Crystal; Symmetry; System; measured; Functional; Remark; Result
Pd8CuAuIn6; I4/mmm; -; -; PBEsol; -; volume per atom 16 A^3/atom
SrCO3; R3m; uniaxially strained by -0.75% along [0001]; unstrained SrCO3 (Pnma): volume 12.95 Å³/atom (diffraction); BEEF-vdW; -; volume per atom 14 A^3/atom
La5V2O12; C2/m; no spin; -; r²SCAN; -; energy relative to the ferromagnetically initialized configuration 153.6 meV per V atom
Sc3PtGa2AlGe2; Amm2; -; -; r²SCAN; -; "principal component of the electric field gradient at the gallium site -5.53 ×10²¹ V/m²; η of the EFG at Ga 0.43; abs(C_Q) for Ga 22.9 MHz; highest Ga NQR frequency 11.8 MHz; principal component of the electric field gradient at the aluminum site -2.28 ×10²¹ V/m²; η of the EFG at Al 0.46"
C22H32MnN12O10; P-1; -; -; r2SCAN+rVV10; -; net magnetization 0.1 μB/atom
RbAgYBr5; C2/c; -; -; r2SCAN+rVV10; -; "⟨q_Bader⟩(Rb) 0.86 e; ⟨q_Bader⟩(Ag) 0.50 e; ⟨q_Bader⟩(Y) 2.10 e; ⟨q_Bader⟩(Br) -0.69 e"
Cs2BiInBr6; P21/c; -; -; r2SCAN+rVV10; -; E_f -1.3 eV/atom
SrZnO2; Pnma; Al incorporated on the Zn sublattice, in the growth limit that most favours this defect; -; r2SCAN with HSE06 band edges; further charges may be stable; "E_f(q = +1, E_F = E_VBM) -2.29 eV; E_f(q = 0, E_F = E_VBM) 1.53 eV"
NaBaIrH6; F-43m; holes; -; HSE06 with spin–orbit coupling; The holes are so heavy that they may hop rather than move in bands, which the calculation assumes; "Seebeck coefficient (1e+18 cm⁻³ doping, 600 K) 830 μV K⁻¹; Seebeck coefficient (1e+19 cm⁻³ doping, 600 K) 632 μV K⁻¹; Seebeck coefficient (1e+20 cm⁻³ doping, 600 K) 433 μV K⁻¹; Seebeck coefficient (1e+21 cm⁻³ doping, 600 K) 231 μV K⁻¹"
Na3Nd2DySe6; C2/m; -; -; r2SCAN+rVV10; -; electron effective mass 0.49 m_e
L12 CrPd3; Pm-3m; applied [110]–[001] shear of +2.25%; -; SevenNet-0 (machine-learned potential); not the ground state; "strain-induced change in total energy 1.883 meV atom⁻¹; shear stress σ_s 1.784 GPa"
WZn2Ag; P4/mmm; -; -; PBEsol; -; lowest zone-center optical phonon frequency (negative if imaginary) 74.35 cm^-1